Experimental results

## HfSiO4 (hafnon, I41/amd, 24 atoms per cell)
Lab-measured results
unit-cell volume: 257.3 Å³, or 10.72 Å³ per atom

## FeCl3 (BiI3 type, rhombohedral, R-3, 24 atoms per cell, hexagonal axes)
Lab-measured results
unit-cell volume: 552.7 Å³, or 23.03 Å³ per atom

## SrTiCu4P4O17 (P4212, Z = 2, 296 K, diffraction)
Lab-measured results
unit-cell volume: 635 Å³, or 11.76 Å³ per atom

## La (fcc, Fm-3m, 4 atoms per cell, 293 K)
Lab-measured results
unit-cell volume: 148.9 Å³, or 37.22 Å³ per atom

## H5C4N3O2 (P21/c, Z = 4, 294 K, diffraction)
Lab-measured results
unit-cell volume: 576.5 Å³, or 10.30 Å³ per atom

## CaCO3 (P65, Z = 18, diffraction)
Lab-measured results
unit-cell volume: 1113 Å³, or 12.37 Å³ per atom

## TiTe2 (P-3m1, Z = 1, diffraction)
Lab-measured results
unit-cell volume: 80.11 Å³, or 26.70 Å³ per atom

## AlFeO3 (Pna21, 40 atoms per cell, 30 K, diffraction)
Lab-measured results
unit-cell volume: 393 Å³, or 9.82 Å³ per atom

## K2Te2As (Pnma, Z = 8, diffraction)
Lab-measured results
unit-cell volume: 1504 Å³, or 37.60 Å³ per atom

## Ga3Ge6Ni13 (P3121, 66 atoms per cell, X-ray diffraction)
Lab-measured results
unit-cell volume: 802.2 Å³, or 12.15 Å³ per atom

## CaAlPt (Pnma, 12 atoms per cell, 293 K, diffraction)
Lab-measured results
unit-cell volume: 237.8 Å³, or 19.82 Å³ per atom

## Ta4S9Br8 (I4mm, 42 atoms per cell, 295 K, diffraction)
Lab-measured results
unit-cell volume: 1135 Å³, or 27.03 Å³ per atom

## SiO2 (α-cristobalite, P41212, 12 atoms per cell)
Lab-measured results
unit-cell volume: 171.1 Å³, or 14.26 Å³ per atom

## Na2MnH8S2O12 (P21/c, Z = 2, 293 K, diffraction)
Lab-measured results
unit-cell volume: 511.1 Å³, or 10.22 Å³ per atom

## In2MgO4 (spinel, Fd-3m, Z = 8)
Lab-measured results
unit-cell volume: 688 Å³, or 12.29 Å³ per atom

## Mn2O3 (cubic, Ia-3, 80 atoms per cell)
Lab-measured results
unit-cell volume: 838.3 Å³, or 10.48 Å³ per atom

## ZnRh2O4 (spinel, Fd-3m, Z = 8)
Lab-measured results
unit-cell volume: 618.5 Å³, or 11.04 Å³ per atom

## Ni3Sn4 (C2/m, Z = 2, diffraction)
Lab-measured results
unit-cell volume: 250 Å³, or 17.86 Å³ per atom

## Fe2PO5 (I41/amd, Z = 4, 17 K, diffraction)
Lab-measured results
unit-cell volume: 356.2 Å³, or 11.13 Å³ per atom

## Cs2VAgS4 (Fddd, Z = 8, diffraction)
Lab-measured results
unit-cell volume: 1976 Å³, or 30.87 Å³ per atom

## TiCo2 (TiCo2(c), cubic, Fd-3m, Z = 8)
Lab-measured results
unit-cell volume: 302.9 Å³, or 12.62 Å³ per atom

## HoCo2B2 (I4/mmm, Z = 2, powder)
Lab-measured results
unit-cell volume: 116.7 Å³, or 11.67 Å³ per atom

## Ca2NI (R-3m, hexagonal axes, Z = 3)
Lab-measured results
unit-cell volume: 273.9 Å³, or 22.83 Å³ per atom

## NaCl (rock salt, Fm-3m, 8 atoms per cell, native rock salt, trace KCl)
Lab-measured results
unit-cell volume: 178.3 Å³, or 22.28 Å³ per atom

## TmZn2 (Imma, 12 atoms per cell, diffraction)
Lab-measured results
unit-cell volume: 234 Å³, or 19.50 Å³ per atom

## TaN (NaCl type, Fm-3m, Z = 4, prepared at high pressure)
Lab-measured results
unit-cell volume: 84.32 Å³, or 10.54 Å³ per atom

## Bi2Te3 (rhombohedral, R-3m, hexagonal axes, Z = 3)
Lab-measured results
unit-cell volume: 506.7 Å³, or 33.78 Å³ per atom

## YNi5 (hexagonal, P6/mmm, 6 atoms per cell)
Lab-measured results
unit-cell volume: 82.42 Å³, or 13.74 Å³ per atom

## Au2Se4O11 (C2/c, 68 atoms per cell, diffraction)
Lab-measured results
unit-cell volume: 1002 Å³, or 14.73 Å³ per atom

## CaSe (rocksalt, Fm-3m, 8 atoms per cell)
Lab-measured results
unit-cell volume: 206.4 Å³, or 25.80 Å³ per atom

## FeAs (Pnma, 8 atoms per cell, diffraction)
Lab-measured results
unit-cell volume: 110.6 Å³, or 13.82 Å³ per atom

## TmOBr (P4/nmm, 6 atoms per cell)
Lab-measured results
unit-cell volume: 120.1 Å³, or 20.01 Å³ per atom